Computed values

Calculations on Al₂InN₃ (space group P3̄m1, #164) with PBEsol yield a volume of 9.7 Å3/atom. Calculations on Rb2UHfO6 (space group P4/mmm) with r2SCAN yield a volume of 15.0 Å3/atom. Calculations on AgCrS₂ (space group R3m, #160) (-1% uniaxial strain along [0001]) with PET-OMat-S (machine-learned potential) yield a volume of 18.5 Å3/atom. Experimentally, unstrained AgCrS2 (R3m) has a volume of 17.93 Å³/atom (4 K, diffraction). With rVV10, we obtain for B2 ScMg (space group Pm3̄m, #221) a volume of 22.9 Å3/atom.